Simulation summary

Compound; Symmetry; Method; Result; measured
orthorhombic MoCoP; Pnma, orthorhombic; r2SCAN, from the Fermi surface; average plasma frequency 2.30 eV; -
petedunnite (CaZnSi2O6); C2/c, monoclinic; r2SCAN; electron effective mass 0.43 mₑ; -
CrRuRhSb; F-43m; r2SCAN; formation energy from the elements -0.2 eV per atom; -
Sc2Ir3AuZn2; P4/mmm; PBEsol; calculated band-gap energy 0.0 eV; -
monoclinic Li2GaAlO4; P2_1, monoclinic; r2SCAN+rVV10; net spin moment 0.0 μ_B/atom; -
monoclinic Fr2SiS3; C2/m, monoclinic; r2SCANh; calculated band-gap energy 4.0 eV; -
wurtzite cadmium selenide; P6_3mc, hexagonal; PBE+D3(BJ); reciprocal of the direction-averaged inverse hole effective mass 0.194 mₑ; hole mass = 0.6 m_e
β-silicon nitride; -; r2SCAN+rVV10; volume 10 A^3/atom; volume = 10.39 Å³/atom (200 K, diffraction)